Computed values

| formula | space group | system | experiment | functional | remark | top optical phonon [cm⁻¹] |
|---|---|---|---|---|---|---|
| AsFCl2 | Cm | at 6 GPa | - | rVV10 | without LO-TO splitting | 437 |
| TiIr | No. 65 | - | - | PBEsol | without LO-TO splitting | 306 |
| NbCu₂Al | No. 123 | - | - | PET-OMat-S (machine-learned potential) | without LO-TO splitting | 283 |
| SrNbNO₂ | No. 99 | - | - | PBEsol | without LO-TO splitting | 781 |
| orthorhombic zinc germanium dinitride | - | - | highest zone-centre phonon 785.9 cm⁻¹ (single crystal, polarized micro-Raman) | r2SCAN | without LO-TO splitting | 785 |
| MgB2GeN4 | I-42m | at 8 GPa | - | PBEsol | without LO-TO splitting | 951 |
| Zr₂Sn₂PtS₁₀ | No. 164 | - | - | r2SCAN+rVV10 | without LO-TO splitting | 366 |
| Ru2Co | P63/mmc | on the lattice of Fe2Co | - | SevenNet-l3i5 (machine-learned potential) | without LO-TO splitting | 334 |
| Rb₃NaAuICl₂ | No. 6 | +1.5% shear, axes [100] and [010] | - | PET-OMAD-S (machine-learned potential) | without LO-TO splitting | 147 |
| Ag₂HgGeS₄ | No. 121 | -2% (001) biaxial strain | - | PBEsol | without LO-TO splitting | 374 |
| CdHg4Se5 | I-4 | - | - | PBEsol | without LO-TO splitting | 184 |
| Rb₂AuH₅ | No. 107 | +1.2% (001) biaxial strain | - | WC | without LO-TO splitting | 2042 |